DFT results

With HSE, we obtain for PbTl4Se3 in P4/ncc a computed VBM–CBM gap of 0.37 eV. In the lab, PbTl4Se3 (P4/ncc) shows a band gap of 0.34 eV (tetragonal, single crystal, ellipsometry / UV-vis diffuse reflectance).
Calculations on C13H14CuN4O2S in P-1 with r2SCAN+rVV10 yield an enthalpy of formation of -0.11 eV per atom.
Calculations on H_i-H_i in tetragonal GeO2 with PBE0 yield a binding energy E_b (H_i• + H_i• -> (H_i–H_i)••, energy released on pairing) of -0.26 eV.
With r²SCAN, we obtain for RhSr2BaO5 in Immm a convex hull distance ΔE_hull of 0.0 meV atom⁻¹, an atomisation energy per atom of 5.19 eV per atom and a density of 6.06 g/cm3.
With an optimally tuned hybrid (PBE-based), we obtain for Hg2Cd3SeS4 in I-4m2 a SR exact-exchange weight from optimal tuning of 33.0 % and a spread of the Wannier function used for tuning of 2.71 Å².
With HSE, we obtain for the point defect Ga_Al× in AlGa3As2Sb2 in Cmm2 (32-atom supercell, referenced to the pure elements) (remark: doubtful: it includes the strain energy of another functional's geometry) a defect formation energy of 0.18 eV.
With r2SCAN+rVV10, we obtain for the monoclinic Al2O3(100)/orthorhombic CsPbBr3(010) interface a work of separation per unit area of 0.416 J/m2, a minimum atom–atom distance between film and substrate of 2.87 angstrom and a potential step due to the interface dipole of -0.648 eV.
With r2SCAN+U, we obtain for NiLi2Na2F6 in P-31m an electron band mass of 26.00 m_0.
Calculations on a sheet of TaNbCSe2 (two layers, turned 180°, Se over C) with v2-sregTM yield an electronic DOS in a window of about ±0.2 eV centered on the Fermi energy of 0.230 states/eV per atom.
With r²SCAN, we obtain for Al2AgLa in R-3m a hyperbolic bandwidth of 0.00 eV and a mean ε2 over 800–2500 nm (interband only, no Drude term) of 38.
Calculations on C7H5N3O in P21/c with r2SCAN+rVV10 yield an electron band mass of 2.30 m_0.
Calculations on Zn3Ni2Nb in P4/mmm with r²SCAN yield an enthalpy of formation of -0.19 eV per atom.